Simulation summary

When NaBiNb4O4F16 (C2) is calculated with r2SCANh, the magnetic moment is 0.00 μB per atom.
When Pb3Pt2 (P-3m1, #164) (fixed Pt2In3 cell) is calculated with HSE12s, the calculated band gap is 0.00 eV.
When holes in Ba3YScS6 (R-3c) is calculated with r2SCAN + SOC, the Seebeck coefficient α for a doping density of 1e+18/cm³ at 900 K is 821 μV/K, the Seebeck coefficient α for a doping density of 1e+19/cm³ at 900 K is 622 μV/K, the Seebeck coefficient α for a doping density of 1e+20/cm³ at 900 K is 424 μV/K and the Seebeck coefficient α for a doping density of 1e+21/cm³ at 900 K is 230 μV/K.
When Sr4SeS3 (P4/mmm, #123) (at a temperature of 300 K) is calculated with r2SCAN+rVV10, the frequency at which the normalised accumulated lattice thermal conductivity for 100 nm crystallites reaches 50% is 82 cm⁻¹ and the frequency at which the normalised accumulated lattice thermal conductivity for 100 nm crystallites reaches 90% is 139 cm⁻¹.
When ferroelectric orthorhombic HfO2 is calculated with MN12-SX, the calculated lowest direct bandgap is 6.473 eV. In the lab, HfO2 (monoclinic, P21/c) shows a smallest direct gap of 5.61 eV (powder, 300 K, diffuse reflectance).
When Al3GaAs4 (R3m, #160) (-1% isotropic strain within the (0001) plane) is calculated with GGA-PBEsol (remark: without LO-TO splitting), the top zone-centre optical mode is 381 cm⁻¹.
When AlY4SbS9 (Aea2, #41) is calculated with r²SCAN, the E_f is -1.88 eV/atom.
When Cd3ZnS4 (Pm, #6) is calculated with PBEsol+D3(BJ), the calculated band gap is 1.11 eV.
When BaSm2S4 (Pnma) (at 300 K) is calculated with r2SCAN+rVV10, the 50% thermal conductivity accumulation frequency is 43 cm⁻¹ and the 90% thermal conductivity accumulation frequency is 101 cm⁻¹.
When Zr5SiBi3 (P6_3/mcm, #193) is calculated with r²SCAN, the free-carrier plasma frequency is 2.35 eV, the vF,rms is 3.18 ×10⁵ m/s, the ρλ is 31.8 ×10⁻¹⁶ Ω m², the plasma frequency along the direction where it is lowest is 1.95 eV, the plasma frequency along the direction where it is highest is 2.98 eV and the resistivity–mean free path product along the best axis is 20.7 ×10⁻¹⁶ Ω m².
When C13H10BrNO (P-1, #2) is calculated with r2SCAN+rVV10, the E_hull is 227 meV per atom, the cohesive energy of the solid is 5.19 eV/atom and the calculated density is 1.77 g cm⁻³.
We ran r²SCAN on BaIrIn3 (Pnma) and found that its DOS at EF is 0.54 per eV per atom.